DFT results

Ba2CuF6 [No. 64] | DFT (r2SCAN) | static bulk modulus 60 GPa | bulk modulus (0 K) 58 GPa | bulk modulus (300 K) 52 GPa | isobaric heat capacity at room temperature 211.5 J/(mol K) | specific heat capacity at room temperature 0.467 J g⁻¹ K⁻¹
alpha-PbO [P4/nmm] | r2SCAN+rVV10 | static bulk modulus 23 GPa | bulk modulus (0 K) 22 GPa | bulk modulus (300 K) 20 GPa | isobaric heat capacity at room temperature 44.4 J/(mol K) | specific heat capacity at room temperature 0.199 J g⁻¹ K⁻¹; vs lab value: bulk modulus 23.1 GPa (powder, high-pressure X-ray diffraction), heat capacity 10.94 cal/(mol K) (red, 298 K)
orthorhombic YF3 | DFT (r2SCAN) | static bulk modulus 116 GPa | isobaric heat capacity at room temperature 87.6 J/(mol K) | specific heat capacity at room temperature 0.599 J g⁻¹ K⁻¹; vs lab value: heat capacity 86.9 J/(mol K) (298 K)
Sc4Ge2O [No. 139] | DFT (r2SCAN) | static bulk modulus 102 GPa | bulk modulus (0 K) 100 GPa | bulk modulus (300 K) 96 GPa | isobaric heat capacity at room temperature 164.5 J/(mol K) | specific heat capacity at room temperature 0.482 J g⁻¹ K⁻¹ | molar electronic heat capacity Ce 2.8 J/(mol K)